At the SevenNet-0 (machine-learned potential) level, fluorite-type LaH2 (+3% biaxial strain in the (001) plane) shows a lowest zone-center optical phonon frequency (negative if imaginary) of 569.6 1/cm.
According to PET-OMAD-S (machine-learned potential), Ge9Si (I-4m2, tetragonal) (+1.5% shear strain between [100] and [001]) has a lowest zone-center optical phonon frequency (negative if imaginary) of 60.09 1/cm.
According to PBEsol, Rb2Ca2AsSb (P4mm) (+1.5% biaxial strain in the (001) plane) has a lowest zone-center optical phonon frequency (negative if imaginary) of 38.67 1/cm.
Measurements on Mg3Sb2 (P-3m1) find a thermal conductivity of 1.4 W/(m K) (300 K), a thermal conductivity of 1.55 W/(m K) (single crystal, in the basal plane, steady state below 300 K) and a thermal conductivity of 1.4 W/(m K) (300 K, lattice part, undoped p-type, approximate). According to PBEsol, trigonal Mg3Sb2 has a lowest zone-center optical phonon frequency (negative if imaginary) of 75.15 1/cm, a directionally averaged lattice thermal conductivity κL at room temperature of 1.655 W/(m·K), a κ_lat ⊥ c at room temperature of 1.648 W/(m·K), a κL,c(300 K) of 1.671 W/(m·K) and a Tr(κL)/3 at room temperature with zero isotopic mass variance of 1.663 W/(m·K).
At the PET-MAD-S 1.6 (machine-learned potential) level, TaWTi2 (Fm-3m, cubic) shows a lowest zone-center optical phonon frequency (negative if imaginary) of 60.24 1/cm.
According to PET-OMAD-S (machine-learned potential), GaAl3N4 (P-4m2) has a lowest zone-center optical phonon frequency (negative if imaginary) of 177.2 1/cm.
According to PBEsol, InBPSb (P3m1, trigonal) has a lowest zone-center optical phonon frequency (negative if imaginary) of 54.80 1/cm, a directionally averaged lattice thermal conductivity κL at room temperature of 32.76 W/(m·K), a κ_lat ⊥ c at room temperature of 37.89 W/(m·K), a κL,c(300 K) of 22.50 W/(m·K) and a Tr(κL)/3 at room temperature with zero isotopic mass variance of 33.45 W/(m·K).
According to GFN1-xTB (tight binding), anatase TiO2 has a lowest zone-center optical phonon frequency (negative if imaginary) of -75.57 1/cm.
According to r2SCAN, fluorite-type CoSi2 (+2% uniaxial strain along [110]) has a lowest zone-center optical phonon frequency (negative if imaginary) of 319.0 1/cm, a λe-ph of 0.398 and a 300 K electron mean free path of 10.64 nm.
According to SevenNet-l3i5 (machine-learned potential), ScPb2TaO6 (Pmm2) has a lowest zone-center optical phonon frequency (negative if imaginary) of -65.68 1/cm.
According to PET-OMAD-S (machine-learned potential), Ta3W3Al2 (R32) has a lowest zone-center optical phonon frequency (negative if imaginary) of 88.45 1/cm.
According to PET-OMAD-S (machine-learned potential), LiPtAgGa (F-43m, cubic) has a lowest zone-center optical phonon frequency (negative if imaginary) of 134.0 1/cm.
In experiments on Si3N4 (P63/m), the electronic permittivity is 4. At the PBEsol level, β-Si3N4 (P63/m) (started as P63/m) shows a lowest zone-center optical phonon frequency (negative if imaginary) of 174.1 1/cm and a relative permittivity εr (electronic contribution, averaged over directions) of 4.317.
As measured, unstrained BaF2 (Fm-3m) has a thermal conductivity of 11 W/(m K) (single crystal, 300 K). As measured, unstrained BaF2 (cubic, Fm-3m) has a thermal conductivity of 11.7 W/(m K) (286 K). According to PBEsol, cubic BaF2 (-2% biaxial strain in the (111) plane) has a lowest zone-center optical phonon frequency (negative if imaginary) of 182.6 1/cm, a directionally averaged lattice thermal conductivity κL at room temperature of 8.218 W/(m·K), a κ_lat ⊥ c at room temperature of 8.505 W/(m·K), a κL,c(300 K) of 7.644 W/(m·K) and a Tr(κL)/3 at room temperature with zero isotopic mass variance of 8.243 W/(m·K).
According to PBEsol, normal spinel Mg2TiO4 has a lowest zone-center optical phonon frequency (negative if imaginary) of 197.0 1/cm, a directionally averaged lattice thermal conductivity κL at room temperature of 25.39 W/(m·K) and a Tr(κL)/3 at room temperature with zero isotopic mass variance of 25.93 W/(m·K).
According to r2SCAN, beta-Sn (at 3 GPa) has a lowest zone-center optical phonon frequency (negative if imaginary) of 50.47 1/cm.
At the r2SCAN level, half-Heusler HfNiSi shows a lowest zone-center optical phonon frequency (negative if imaginary) of 245.1 1/cm.
At the PBE+D3 level, Cu2O (Pn-3m) shows a lowest zone-center optical phonon frequency (negative if imaginary) of 55.14 1/cm.
According to PBE, GaB2As3 (Imm2) (+0.5% biaxial strain in the (001) plane) has a lowest zone-center optical phonon frequency (negative if imaginary) of 97.84 1/cm.
According to MACE-MPA-0 (machine-learned potential), Pb2BiNbO6 (Pmm2, orthorhombic) has a lowest zone-center optical phonon frequency (negative if imaginary) of -118.7 1/cm.
At the PET-OMat-S (machine-learned potential) level, HfMnP (P4/nmm) shows a lowest zone-center optical phonon frequency (negative if imaginary) of 112.6 1/cm.
According to r2SCAN, PdPtSn2 (P-3m1) has a lowest zone-center optical phonon frequency (negative if imaginary) of 89.98 1/cm.
At the PBEsol+D3 level, Ga2TeSe (R3m, rhombohedral) (-1.5% biaxial strain in the (0001) plane) shows a lowest zone-center optical phonon frequency (negative if imaginary) of 49.57 1/cm.
According to PET-OMat-S (machine-learned potential), GaAlN2 (P4/mmm, tetragonal) (-3% uniaxial strain along [001]) has a lowest zone-center optical phonon frequency (negative if imaginary) of 201.5 1/cm, a directionally averaged lattice thermal conductivity κL at room temperature of 18.14 W/(m·K), a κ_lat ⊥ c at room temperature of 19.89 W/(m·K), a κL,c(300 K) of 14.64 W/(m·K) and a Tr(κL)/3 at room temperature with zero isotopic mass variance of 18.27 W/(m·K).